First-principles data

- Al₂PtRh (Cmmm, No. 65): DFT-r2SCAN cell parameter a 5.747 Å, b-axis lattice constant 6.580 Å, length of lattice vector c 2.921 Å
- Ga4Al3P4As3 (Imm2): DFT-r2SCAN cell parameter a 3.930 Å, b-axis lattice constant 3.930 Å, length of lattice vector c 38.80 Å, density ρ 3.926 g/cc, mean nearest-neighbour (NN) spacing 2.397 Å
- CoBaO₂ (Cmme, No. 67), -0.75% biaxial strain in the (010) plane: DFT-PBEsol cell parameter a 5.390 Å, b-axis lattice constant 5.471 Å, length of lattice vector c 7.601 Å, density ρ 6.763 g/cc, mean nearest-neighbour (NN) spacing 2.136 Å, shortest center-to-vertex distance in the Ba coordination polyhedron 2.604 Å
- Th2Se5 (Pbcn): LAK cell parameter a 8.145 Å, b-axis lattice constant 10.848 Å, length of lattice vector c 8.179 Å [lab value: a = 7.922, b = 10.716, c = 7.938 Å (diffraction, on the paper's own axes)]
- MgZn2-type Fe₂Sc: DFT-PBE cell parameter a 4.910 Å, length of lattice vector c 8.055 Å [lab value: a = 4.954, c = 8.104 Å (powder, energy-dispersive XRD at zero pressure)]
- C₆F₁₅P (R3̄, No. 148), at 6 GPa: HSE06+D3 cell parameter a 12.65 Å, length of lattice vector c 9.742 Å, density ρ 2.862 g/cc, mean nearest-neighbour (NN) spacing 1.359 Å, shortest center-to-vertex distance in the C coordination polyhedron 1.322 Å, distance from carbon to the furthest atom in its first coordination sphere 1.351 Å [lab value: C6F15P (R-3) at ambient pressure: a = 13.459, c = 10.811 Å (100 K, diffraction)]
- InNiCoHf (F4̄3m, No. 216): DFT-PBEsol cell parameter a 6.178 Å, density ρ 11.57 g/cc, mean nearest-neighbour (NN) spacing 2.675 Å, separation of the closest pair of atoms 2.675 Å
- Ag₂MgSiSSe₃ (Cm, No. 8): DFT-HSE06 cell parameter a 8.014 Å, b-axis lattice constant 8.119 Å, length of lattice vector c 7.203 Å
- AlPtRuMo₅ (Pmm2, No. 25): DFT-r2SCAN cell parameter a 4.918 Å, b-axis lattice constant 4.947 Å, length of lattice vector c 4.966 Å
- Rh2O3(II)-type indium oxide, +1.5% biaxial strain in the (010) plane: DFT-HSE06 cell parameter a 8.088 Å, b-axis lattice constant 5.431 Å, length of lattice vector c 5.681 Å, density ρ 7.390 g/cc, mean nearest-neighbour (NN) spacing 2.140 Å, shortest center-to-vertex distance in the O coordination polyhedron 2.139 Å [lab value: In2O3 (Pbcn): a = 7.929, b = 5.482, c = 5.59 Å (powder, on the paper's own axes); unstrained In2O3 (phase not stated): density = 7.179 g/cm³ (cubic)]
- delafossite CuAlO2 (R-3m), Ti substituting for Al, 1 in 16: DFT-r2SCAN cell parameter a 2.861 Å, length of lattice vector c 16.95 Å, ΔV/V (per-atom volumes) 1.192 %
- AuHf (P4/nmm, No. 129): DFT-HSE06 cell parameter a 3.441 Å, length of lattice vector c 6.503 Å [lab value: a = 3.46 Å (TiCu type (B11))]